Simulation summary

Task: estimate the DFT (r2SCAN) result for NbW2Ge2Si4 (space group Fmm2) (-2.25% uniaxial strain along [010]).
Answer: average DOS within approximately ±0.2 eV of the Fermi level 0.269 states/eV per atom, elastic strain energy 10.50 meV/atom and axial stress under uniaxial loading (tensile positive) -10.78 GPa

Experiment gives unstrained V2O3 (R-3c) an ordered moment of 1.2 μB (for V).
Task: estimate the DFT (PBEsol) result for rhombohedral V2O3 (sheared by +1.12% between the [0001] and [11-20] axes).
Answer: average DOS within approximately ±0.2 eV of the Fermi level 0.306 states/eV per atom, spin polarisation near the Fermi level 23.02 % and maximum spin magnetic moment on a single atom 1.018 Bohr magnetons

Task: estimate the DFT (PBEsol) result for Zr2TaIr (space group P42/mmc, tetragonal).
Answer: average DOS within approximately ±0.2 eV of the Fermi level 0.900 states/eV per atom, isotropic shear modulus μ (Hill approximation) 45.91 GPa, isotropic Young's modulus in the Voigt–Reuss–Hill (VRH) scheme 127.2 GPa, single-crystal elastic constant C11 286.6 GPa, single-crystal elastic constant C12 127.6 GPa and single-crystal elastic constant C13 124.1 GPa

Task: estimate the optPBE-vdW result for a (110) film of RuPtNi2Al2 (about 8 Å thick, with Ag for the outermost Al).
Answer: average DOS within approximately ±0.2 eV of the Fermi level 1.015 states/eV per atom, spin polarisation near the Fermi level -3.24 % and maximum spin magnetic moment on a single atom 0.395 Bohr magnetons

Task: estimate the r2SCAN+SOC result for Co2Pt7 (space group P-31m, trigonal).
Answer: average DOS within approximately ±0.2 eV of the Fermi level 0.820 states/eV per atom, maximum spin magnetic moment on a single atom 2.188 Bohr magnetons and largest absolute orbital contribution to an atom's magnetic moment 0.105 Bohr magnetons

Task: estimate the AM05 result for VMoNi8 (space group P4/m, tetragonal) (uniaxial strain ∥ [100]: -1.6%).
Answer: average DOS within approximately ±0.2 eV of the Fermi level 1.193 states/eV per atom

Task: estimate the MS1 result for SnAs (space group P63/mmc, hexagonal).
Answer: average DOS within approximately ±0.2 eV of the Fermi level 0.265 states/eV per atom

Task: estimate the DFT (PBEsol) result for Ni4PdAl3 (space group P4/mmm, tetragonal).
Answer: average DOS within approximately ±0.2 eV of the Fermi level 0.463 states/eV per atom

Task: estimate the vdW-DF2 result for the (010) surface of Ag7Zn2Ga2 (space group Imm2) (5.9 Å film) (remark: doubtful).
Answer: average DOS within approximately ±0.2 eV of the Fermi level 0.277 states/eV per atom

Q: What does SCAN give for V3Mo2 (space group R-3m, rhombohedral)?
A: The average DOS within approximately ±0.2 eV of the Fermi level is 0.806 states/eV per atom.

Q: What does r2SCAN-L give for Co2Pt (space group P-3m1, trigonal) (biaxial ε∥ = -1%, (0001) plane)?
A: The average DOS within approximately ±0.2 eV of the Fermi level is 0.800 states/eV per atom, the average Fermi velocity is 4.122 10⁵ m/s, the spin polarisation near the Fermi level is -60.35 %, the maximum spin magnetic moment on a single atom is 1.833 Bohr magnetons and the average in-plane stress (tensile positive) is -4.691 GPa.

Q: What does hybrid DFT (HSE06) give for SrPdCd (space group P-6m2, hexagonal)?
A: The average DOS within approximately ±0.2 eV of the Fermi level is 0.358 states/eV per atom.

Task: estimate the DFT (PBEsol) result for ordered Cd0.8Hg0.2Se (space group I4/mmm, tetragonal).
Answer: average DOS within approximately ±0.2 eV of the Fermi level 0.323 states/eV per atom

Measurements on unstrained MnGa4 (cubic PtHg4 type, Im-3m) find an ordered moment of 0.8 μB (for Mn, 1.5 K, neutron powder diffraction).
Task: estimate the HISS result for MnGa4 (space group Im-3m) (+1.5% shear strain between [110] and [001]) (remark: not the ground state).
Answer: average DOS within approximately ±0.2 eV of the Fermi level 0.332 states/eV per atom, spin polarisation near the Fermi level 21.54 % and maximum spin magnetic moment on a single atom 3.142 Bohr magnetons

Task: estimate the DFT (LDA) result for Pt2Si (space group Fm-3m, cubic).
Answer: average DOS within approximately ±0.2 eV of the Fermi level 0.561 states/eV per atom and average Fermi velocity 5.062 10⁵ m/s

Task: estimate the hybrid DFT (HSE06) result for V2Os3 (space group I4/mmm, tetragonal).
Answer: average DOS within approximately ±0.2 eV of the Fermi level 0.468 states/eV per atom